Within r2SCAN+rVV10, Ti(N3)Cl3 (P-1) is found to have a K/μ of 1.71, a vl of 3.19 km/s, a shear wave velocity of 1.83 km/s, an average sound velocity of 2.03 km/s, a Debye temperature θD of 224 K and a theoretical minimum κL of 0.52 W/m-K.
C26H24N2O4 (P-1) was studied in r2SCAN+rVV10, where its K/μ equals 1.98, its vl equals 3.96 km/s, its shear wave velocity equals 2.18 km/s, its average sound velocity equals 2.43 km/s, its Debye temperature θD equals 348 K and its theoretical minimum κL equals 1.1 W/m-K.
Within r2SCAN meta-GGA, AlAuEr (Pnma) (remark: metallic, and in good metals electrons carry most of the heat) is found to have a K/μ of 2.10, a vl of 4.04 km/s, a shear wave velocity of 2.18 km/s, an average sound velocity of 2.44 km/s, a Debye temperature θD of 266 K and a theoretical minimum κL of 0.63 W/m-K.
Al2Ti4CN (P-3m1) was studied in r2SCAN meta-GGA (remark: metallic, and in good metals electrons carry most of the heat), where its K/μ equals 1.27, its vl equals 8.72 km/s, its shear wave velocity equals 5.41 km/s, its average sound velocity equals 5.96 km/s, its Debye temperature θD equals 746 K and its theoretical minimum κL equals 1.9 W/m-K. Experiment gives Ti2AlC0.5N0.5 (alloy, 211 MAX phase, P63/mmc) a longitudinal speed of sound of 8670 m/s, or 8.67 km/s and a Debye temperature of 724 K (calorimetric). Experiment gives Ti2AlC0.5N0.5 (alloy, P63/mmc) a transverse speed of sound of 5.407 km/s (99.5% dense, resonant ultrasound spectroscopy).
NiCa2SbO6 (P-1) was studied in r2SCAN+U, where its K/μ equals 1.90, its vl equals 7.01 km/s, its shear wave velocity equals 3.90 km/s, its average sound velocity equals 4.34 km/s, its Debye temperature θD equals 574 K and its theoretical minimum κL equals 1.6 W/m-K.
Rh6CrMg (P4/mmm) was studied in r2SCAN meta-GGA (remark: metallic, and in good metals electrons carry most of the heat), where its K/μ equals 2.01, its vl equals 5.86 km/s, its shear wave velocity equals 3.21 km/s, its average sound velocity equals 3.58 km/s, its Debye temperature θD equals 444 K and its theoretical minimum κL equals 1.2 W/m-K.
WOF3 (P212121) was studied in r2SCAN+U, where its K/μ equals 1.39, its vl equals 3.34 km/s, its shear wave velocity equals 2.03 km/s, its average sound velocity equals 2.24 km/s, its Debye temperature θD equals 283 K and its theoretical minimum κL equals 0.74 W/m-K.
RbHIF7 (P-1) was studied in r2SCAN meta-GGA, where its K/μ equals 2.24, its vl equals 2.66 km/s, its shear wave velocity equals 1.41 km/s, its average sound velocity equals 1.58 km/s, its Debye temperature θD equals 190 K and its theoretical minimum κL equals 0.50 W/m-K.
NiCo2La (R3m) was studied in r2SCAN meta-GGA (remark: metallic, and in good metals electrons carry most of the heat), where its K/μ equals 4.60, its vl equals 3.88 km/s, its shear wave velocity equals 1.59 km/s, its average sound velocity equals 1.80 km/s, its Debye temperature θD equals 206 K and its theoretical minimum κL equals 0.58 W/m-K.
Within r2SCAN meta-GGA, Li2Ta2O3F6 (P3121) is found to have a K/μ of 2.71, a vl of 3.89 km/s, a shear wave velocity of 1.94 km/s, an average sound velocity of 2.17 km/s, a Debye temperature θD of 265 K and a theoretical minimum κL of 0.72 W/m-K.
IrTa2Te6 (C2/m) was studied in r2SCAN+rVV10 (remark: metallic, and in good metals electrons carry most of the heat), where its K/μ equals 2.02, its vl equals 2.89 km/s, its shear wave velocity equals 1.58 km/s, its average sound velocity equals 1.76 km/s, its Debye temperature θD equals 175 K and its theoretical minimum κL equals 0.38 W/m-K.
PtGeS (P213) was studied in r2SCAN meta-GGA, where its K/μ equals 1.69, its vl equals 5.21 km/s, its shear wave velocity equals 3.00 km/s, its average sound velocity equals 3.33 km/s, its Debye temperature θD equals 385 K and its theoretical minimum κL equals 0.94 W/m-K.
ZnMnGeO4 (Pnma) was studied in r2SCAN+U, where its K/μ equals 2.68, its vl equals 6.08 km/s, its shear wave velocity equals 3.03 km/s, its average sound velocity equals 3.40 km/s, its Debye temperature θD equals 446 K and its theoretical minimum κL equals 1.3 W/m-K.
Within r2SCAN+rVV10, C10H16CaCuO10 (P-1) is found to have a K/μ of 2.55, a vl of 4.18 km/s, a shear wave velocity of 2.12 km/s, an average sound velocity of 2.38 km/s, a Debye temperature θD of 337 K and a theoretical minimum κL of 1.1 W/m-K.
Within r2SCAN+rVV10, dicopper selenide (C2/m) is found to have a K/μ of 2.61, a vl of 3.26 km/s, a shear wave velocity of 1.64 km/s, an average sound velocity of 1.84 km/s, a Debye temperature θD of 216 K and a theoretical minimum κL of 0.57 W/m-K. In experiments on Cu2Se (α, Fm-3m), the Debye temperature is 235 K.
Within r2SCAN meta-GGA, SnTiCu2 (P4/mmm) (remark: metallic, and in good metals electrons carry most of the heat) is found to have a K/μ of 2.14, a vl of 5.03 km/s, a shear wave velocity of 2.70 km/s, an average sound velocity of 3.01 km/s, a Debye temperature θD of 361 K and a theoretical minimum κL of 0.94 W/m-K.